DFT results

formula  symmetry  method  calculated E_g^dir [eV]  experiment
thallium indium fluoride TlInF4  P4/mmm  HSE06  5.92  -
mercury aluminum telluride HgAl2Te4  I-42m  HSE06  1.94  -
yttrium tungsten nitride YWN3  Pna2_1  HSE06  1.92  -
cesium rubidium selenide CsRbSe  P4/nmm  HSE06  2.73  -
IrSi3P3  Cm  r2SCAN  2.09  smallest direct gap 1.8 eV (powder, diffuse reflectance)
Sr2CuO2I  Pmmn  HSE06  3.61  -
Tl2SnAs2Se6  P-3  HSE06  1.34  -
PbSbF5  Imm2  HSE06  4.07  -